Formula	Space group	expt.	Method	Average volume per atom [Å³/atom]
CsPdH$_2$	Cmcm	-	DFT-r2SCAN	22.3
Au$_2$ZnSnS$_4$	P$\bar{4}$2c	-	MACE-MPA-0 (machine-learned potential)	23.1
C$_{22}$H$_{28}$Cl$_6$O$_2$Sn$_2$	P$\bar{1}$	-	r²SCAN+rVV10	11.0
C12H8N2O4S	C2/c	-	r²SCAN+rVV10	10.2
CdSiAsP	Cc	-	r²SCAN+rVV10	22.3
Mg$_3$GeS$_4$	I$\bar{4}$2m	-	DFT-PBEsol	23.7
NaTaB$_4$	P6/mmm	-	DFT-r2SCAN	10.2
ScRh$_4$Si$_2$	Pnma	-	DFT-r2SCAN	14.1
MnSiS4	C2/m	-	r²SCAN+rVV10	18.3
ScSn$_2$Bi$_3$	P$\bar{3}$m1	-	r²SCAN+rVV10	29.9
aluminium orthoborate	C2/m	AlBO3 (R-3c): volume = 7.91 Å³/atom (diffraction)	DFT-r2SCAN	7.5
Al$_2$MoO$_4$(SeO$_3$)$_2$	Pnma	-	DFT-r2SCAN	12.6
C$_{15}$H$_{13}$NO$_7$S	P$\bar{1}$	-	r²SCAN+rVV10	9.7
Pd$_3$Sb	Pm$\bar{3}$m	-	DFT-r2SCAN	16.3
orthorhombic CsO$_4$I	Pnma	volume = 21.20 Å³/atom (diffraction)	PET-OMat-S (machine-learned potential)	23.1
alpha-arsenic(III) telluride	C2/m	volume = 28.45 Å³/atom (diffraction)	DFT-r2SCAN	30.8
yttrium orthoniobate	Cmc2$_1$	YNbO4 (C2/c): volume = 12.36 Å³/atom (diffraction)	TM	13.0
Mg$_3$MnIr$_2$	Fd$\bar{3}$m	-	DFT-r2SCAN	16.9
Na2InVBr6	P1	-	r²SCAN+U+rVV10	29.5
C$_2$H$_6$Mg	P2$_1$/c	-	r²SCAN+D3(BJ)-ATM+SOC	8.4
Li$_2$SiSe$_3$	Cmc2$_1$	-	DFT-r2SCAN	23.1
SnSi$_3$C	Cm	-	PET-OMAD-S (machine-learned potential)	17.5
MgPt$_7$Ge$_2$Bi$_2$	I4/mmm	-	DFT-r2SCAN	19.7
ScAsSe	I4/mmm	-	DFT-PBEsol	19.0